DFT results

We ran PBEsol on B1 TlCl and found that its mean coefficient of linear thermal expansion at T = 300 K is 34.29 ×10⁻⁶ K⁻¹, its Grüneisen parameter at 300 K is 1.889, its constant-pressure heat capacity (Cp) at 300 K is 52.12 J/(mol K) and its 298.15 K entropy is 111.50 J/(mol K). Measurements on TlCl (CsCl type (B2), Pm-3m) find a heat capacity of 50.92 J/(mol K) (298 K). Measurements on TlCl (Pm-3m) find a Grüneisen parameter of 2.46 and a standard entropy of 111.3 J/(mol K) (298.15 K, evaluated compilation). Measurements on TlCl (cubic, Pm-3m) find a linear thermal expansion coefficient of 52.7 10⁻⁶/K (single crystal).